Computed values

1. hexagonal gallium telluride (space group #194): r2SCAN+D3(BJ) theoretical VBM–CBM gap 0.56 eV; vs experiment: GaTe (P63/mmc): smallest direct gap = 1.45 eV (film, optical transmission)